Simulation summary

## hexagonal Ta4AlC3 (P6_3/mmc), 600 K
r2SCAN results
cubic forces at classical thermal displacements percent of harmonic: 17
four phonon percent of heat carrying phonons scattering: 19
tunnelling percent of conductivity: 1

## 2-MnP4 (P-1)
PBE+D3 results
volume: 14.1 Å³/atom
observed: volume = 14.61 Å³/atom (diffraction)

## orthorhombic InVO4 (Cmcm), biaxially strained by +1.5% in the (100) plane
HSE06 results
computed smallest direct gap: 4.717 eV

## trigonal K2GeF6, substitutional As impurity at the Ge site (As_Ge)
HSE06 results
remark: further charges may be stable
transition level above valence band (+1/-1): 5.68 eV
transition level below conduction band (+1/-1): 3.06 eV